Computed values

According to HISS, a (001)-oriented film of VHfO4 (~10 Å thick ({110} of the parent tetragonal lattice)) has a largest spin moment on one atom of 0.886 μB.
At the r2SCAN level, AgYPbS3 (C2/m, No. 12) shows a hole mass (along b) of 0.39 m_e, a hole mass (along c) of 0.81 m_e and a hole mass (normal to the bc plane) of 42 m_e.
At the r2SCAN+U+rVV10 shifted to the HSE06 gap level, WK2Br4Cl2 (C2/m, No. 12) shows a refractive index at long wavelengths of 2.01, an electronic permittivity of 4.03, a refractive index at 589 nm of 2.19, a birefringence at long wavelengths of 0.035, a birefringence at 589 nm of 0.110 and an onset of direct absorption at 1 per μm of 1.50 eV.
At the r2SCAN with HSE06 band edges level, a Zr_La center in Y3LaO6 (C2, No. 5) (Wyckoff position 2a at (0, 0, 0), chemical potentials most favourable to the defect) (remark: further charges may be stable) shows a formation energy with Fermi level at valence band top (charge +1) of -4.04 eV and a formation energy with Fermi level at valence band top (charge -1) of 5.86 eV.
At the PET-OMAD-S (machine-learned potential) level, zirconium monogermanide (ZrGe) (Cmcm, No. 63) (+1.5% (001) biaxial strain) (remark: without LO-TO splitting) shows a highest zone-center phonon of 244 cm⁻¹.
According to r2SCAN+rVV10, BAs(110) with a SiO2(001) (I-42d) overlayer has a shortest distance across of 1.43 Å and an interface dipole of -0.14 eV.
According to r2SCAN, Ga2Rh4FeY (P4/mmm, No. 123) has a mean interband ε2 from 800 to 2500 nm of 29.
At the r2SCAN+U+rVV10 level, SrCo2Br6 (C2/c) shows a field gradient Vzz (Sr) of -5.07 ×10²¹ V/m², a field gradient's asymmetry (Sr) of 0.08, a quadrupole coupling size (Sr) of 37.4 MHz, a highest NQR line (Sr) of 6.23 MHz, a field gradient Vzz (Co) of 2.99 ×10²¹ V/m² and a field gradient's asymmetry (Co) of 0.41.
At the r2SCAN+rVV10 level, LiInTeS (Cc) shows a quadrupole coupling size (In) of 18.8 MHz, a highest NQR line (In) of 3.11 MHz, a field gradient Vzz (Te) of -38.7 ×10²¹ V/m², a field gradient's asymmetry (Te) of 0.53, a field gradient Vzz (S) of -9.65 ×10²¹ V/m² and a field gradient's asymmetry (S) of 0.87.
At the r2SCAN level, Pd3NiSi4 (P21/m, No. 11) shows a volume of 14.1 Å³ per atom.
According to r2SCAN, SnLiH (P21/m, No. 11) has a formation energy of -0.15 eV per atom.
According to r2SCAN, WNaO3 (C2/m, No. 12) has a shear modulus of 98 GPa and a Young's modulus of 250 GPa.
At the HSE06 + SOC level, conduction-band electrons in Ga5P3Se3 (Pmm2, No. 25) shows a highest power factor over relaxation time (with a coefficient of at least 100 microvolt per K, 300 K) of 3.0 ×10¹⁰ W/(m K² s) and a highest power factor over relaxation time (with a coefficient of at least 100 microvolt per K, 600 K) of 42 ×10¹⁰ W/(m K² s).
According to r2SCAN, YbPrS3 (Cmcm, No. 63) (remark: One compound that might be among its lowest competing phases, Pr4Yb11S22 (structure by analogy, space group C2/m, with 37 atoms in its primitive cell), went uncalculated, so the energy above the hull may be too low; One structure of this formula that might lie lower, PrYbS3 (structure by analogy, space group P2_1/m, with 40 atoms in its primitive cell), went uncalculated, so the energy above the hull may be too low) has an energy above hull of 16 meV/atom.
At the r2SCAN level, Zn2Au4Y (I4/mmm, No. 139) shows a field gradient Vzz (Y) of 1.11 ×10²¹ V/m² and a field gradient's asymmetry (Y) of 0.00.
According to PBEsol, Cd3PbSe2S2 (C2, No. 5) has a mean electronic relative permittivity of 7.221 and a long-wavelength refractive index (mean over directions) of 2.687.
According to r2SCAN, a (201)-oriented surface of MoNb2B2 (P4/mbm, No. 127) has an adsorption energy of O by r2SCAN of -2.212 eV.
According to HSE06, La2AgAlS5 (Cmc21) has an electronic permittivity of 6.57, a refractive index of 2.56, a birefringence of 0.033, a reflectance below the gap of 0.192 and an electronic polarisability of 30.8 Å³ per formula unit.
In experiments on GaAs (F-43m), the thermal conductivity is 46 W/(m K) (typical value). According to r2SCAN, SC16 gallium monoarsenide (Pa-3, No. 205) has a lowest optical phonon at the zone centre (negative if imaginary) of 71.64 cm⁻¹, a mean lattice thermal conductivity at 300 K of 14.43 W/(m K) and a mean lattice thermal conductivity at 300 K with a single isotope of each element of 14.55 W/(m K).
According to r2SCAN+rVV10, Ti2Te3 (P21/m) has a plasma frequency of 1.13 eV, a rms Fermi velocity of 1.68 ×10⁵ m/s, a resistivity times mean free path of 70.5 ×10⁻¹⁶ Ω m², a lowest plasma frequency of 0.61 eV, a highest plasma frequency of 1.39 eV and a resistivity times mean free path along best axis of 47.7 ×10⁻¹⁶ Ω m².
At the r2SCAN level, Ta8NiC4S8 (R-3m) (+1% biaxial strain in the (0001) plane) shows a density of states within about 0.4 eV of the Fermi level of 0.250 states/eV per atom, a spin polarisation near the Fermi level of -14.13 % and a largest spin moment on one atom of 1.194 μB.
According to PET-OMat-S (machine-learned potential), Si2CO6 (C2, No. 5) (+1% (001) biaxial strain) has an energy relative to the unstrained cell of 1.128 meV/atom and a mean in-plane stress, positive in tension of 1.623 GPa.
At the r2SCAN+rVV10 level, La6As5 (C2/m, No. 12) shows a log moment slope with log volume of -0.06 and a hydrostatic bulk modulus of 57.6 GPa.
According to r2SCAN+U, Fr2UBr6 (Fm-3m) has a mean Bader charge (Fr) of 0.88 e, a mean Bader charge (U) of 2.24 e and a mean Bader charge (Br) of -0.67 e.
At the r2SCAN with HSE06 band edges level, Dy on Na's site in NaPbB5O9 (P21/c) (remark: further charges may be stable) shows a zero phonon line (hole capture at charge +1) of 4.55 eV, a relaxation energy (hole capture at charge +1) of 1.17 eV, a mean phonon energy (hole capture at charge +1) of 69 meV, a classical barrier to nonradiative capture (hole capture at charge +1) of 2.44 eV, an emission peak if radiative (hole capture at charge +1) of 3.38 eV and an emission width at 300 K (hole capture at charge +1) of 0.72 eV.
According to r2SCAN+rVV10, SnHgCu2Te2S2 (Fmm2, No. 42) has a mean on site force constant (Cu) of 60 N/m, a mean on site force constant (Hg) of 63 N/m, a mean on site force constant (Sn) of 165 N/m, a mean on site force constant (Te) of 129 N/m and a mean on site force constant (S) of 112 N/m.
At the r2SCAN level, orthorhombic CZSiS (remark: signs depend on the cell's orientation) shows a piezoelectric strain coefficient (d15) of -1.6 pC/N, a piezoelectric strain coefficient (d24) of -1.8 pC/N, a piezoelectric strain coefficient (d31) of -0.8 pC/N, a piezoelectric strain coefficient (d32) of -1.2 pC/N and a piezoelectric strain coefficient (d33) of 1.8 pC/N.
At the HSE06 level, V on La's site in amorphous La2Si2O7 (remark: this method missed its lab check; a learned potential made the glass; often inside a band) shows a standard deviation over sites of the vertical level above valence band (charge 0 to -1) of 0.36 eV.
Measurements on AuBe (P213) find a volume of 12.71 Å³/atom (diffraction). At the r2SCAN level, AuBe (P213) shows a volume of 12.9 Å³ per atom.
According to r2SCAN+U+rVV10, CrAg2RbCl8 (P-1, No. 2) has an electron effective mass of 12.00 electron masses.
At the HSE06 + SOC level, valence-band holes in Mo3Bi10O24 (C2, No. 5) (remark: The holes are so heavy that they may hop rather than move in bands, which the calculation assumes) shows a highest power factor over relaxation time (300 K) of 4.2 ×10¹⁰ W/(m K² s), a highest power factor over relaxation time (600 K) of 6.3 ×10¹⁰ W/(m K² s) and a highest power factor over relaxation time (900 K) of 7.7 ×10¹⁰ W/(m K² s).
According to r2SCAN, CeNa3Cs4F12 (Im-3m, No. 229) has a mean Bader charge (Cs) of 0.92 e, a mean Bader charge (Na) of 0.90 e, a mean Bader charge (Ce) of 2.58 e and a mean Bader charge (F) of -0.75 e.